Calculated properties

crystal	symmetry	case	functional	remark	result	experiment
K2H2P2O6·H2O	P21/c	-	r2SCAN	-	VB1–VB2 splitting 0.00 eV	-
rhombohedral KTl2SbBr6	R3, rhombohedral	-	r²SCAN+rVV10 shifted to the HSE06 gap	-	absorption threshold for vertical transitions at α = 1 μm⁻¹ 3.52 eV; computed onset energy in excess of the band gap E_g 0.02 eV; absorption threshold for vertical transitions at α = 10 μm⁻¹ 3.76 eV; direct contribution to the absorption coefficient at 589 nm 0.00 per μm; ideal PCE at 0.5 μm absorber thickness (direct transitions only) 1.2 %	-
trigonal lead manganese plutonium oxide PbMnPuO6	P-31c, trigonal	-	r²SCAN shifted to the HSE06 gap	-	ordinary-ray index of refraction at a wavelength of 589 nm 2.88; real part of the refractive index for E ∥ c at 589 nm 2.72	-
trigonal potassium strontium lanthanum chloride KSrLaCl6	P-31c, trigonal	-	r²SCAN+rVV10	-	E_hull 101 meV/atom; cohesive energy E_c 4.35 eV atom⁻¹; ρ 2.64 g cm⁻³	-
YSn2Te4	Cmcm	-	r²SCAN+rVV10	-	Y 4d electron count per atom (filled states) 1.9; Sn 5s electron count per atom (filled states) 1.8; E_F-referenced center of mass of the occupied Sn 5s partial DOS -6.33 eV; Sn 5p electron count per atom (filled states) 2.0; Te 5s electron count per atom (filled states) 1.8; E_F-referenced center of mass of the occupied Te 5s partial DOS -11.17 eV	-
trigonal NiVSbO6	P-31c, trigonal	-	r²SCAN+U	-	magnetization M 0.0 μB/atom	-
monoclinic ordered Ga0.25Al0.75N	Cm, monoclinic	-	r²SCAN+SOC	-	r2SCAN E_g w/ SOC 4.10 eV	Ga0.25Al0.75N (alloy, wurtzite, P63mc): band gap 5.25 eV (film, 300 K, deep-UV photoluminescence)
orthorhombic zinc scandium chromium sulfide ZnScCrS4	Imma, orthorhombic	600 K	r2SCAN	-	upper cut-off frequency enclosing 50% of the integrated spectral thermal conductivity κ(ω) 48 1/cm; upper cut-off frequency enclosing 90% of the integrated spectral thermal conductivity κ(ω) 140 1/cm	-
trigonal silver zinc fluoride AgZnF6	P-31c, trigonal	-	r2SCAN	-	V_zz at the Ag nucleus -14.9 ×10²¹ V/m²; η of the EFG at Ag 0.29; V_zz at the Zn nucleus -4.08 ×10²¹ V/m²; η of the EFG at Zn 0.43; Zn NQCC (absolute value) 12.0 MHz; highest NQR transition frequency for Zn 3.49 MHz	-
amorphous Si84Mg16 oxynitride with 49% N	-	-	r²SCAN+rVV10	a learned potential made the glass	Cahill-Pohl lower limit to the thermal conductivity at 300 K 1.4 W/m-K; Cahill-Pohl minimum thermal conductivity at high temperature 1.9 W/m-K; longitudinal acoustic velocity 8.08 km/s; v_T 4.69 km/s	-
tetragonal Lu10CuAu intermetallic	I4/mmm, tetragonal	under uniaxial strain of -1.2% in the [001] direction	PET-OMAD-S (machine-learned potential)	-	E_strain 0.436 meV/atom; σ_uniaxial (tensile > 0) -0.450 GPa	-
tetragonal BaAgSeF	P4/nmm, tetragonal	F vacancy	HSE06	-	ε(+/0) − E_v 2.13 eV; E_c − ε(+/0) 0.13 eV	-
orthorhombic lanthanum tin selenide La2SnSe	Cmcm, orthorhombic	-	r²SCAN+rVV10	-	unscreened plasma energy of the conduction electrons 2.64 eV; lowest bare plasma energy over all polarisations 2.25 eV; lowest plasmon frequency 11.74 eV; solar absorptance α_s (opaque) 55 %; VLT (10 nm film) 45 %; energy width ΔE of the hyperbolic window 0.00 eV	-
BaGa2Sb	P4mm	-	PET-OMat-S (machine-learned potential)	-	G_H 16.11 GPa; Hill-averaged Young's modulus 41.18 GPa; elastic constant C11 52.13 GPa; elastic constant C12 20.34 GPa; elastic constant C13 20.74 GPa; elastic constant C33 50.35 GPa	-
Cu2BeSnS4	I-42m	Be on Cu's site	r²SCAN with HSE06 band edges	-	ε(+/0) − E_v 1.13 eV; E_c − ε(+/0) 0.03 eV	-
Hg2GeO4	Fddd	O vacancy	DD-RSH-CAM	further charges may be stable	ε(2+/0) − E_v 2.49 eV; E_c − ε(2+/0) 0.68 eV	-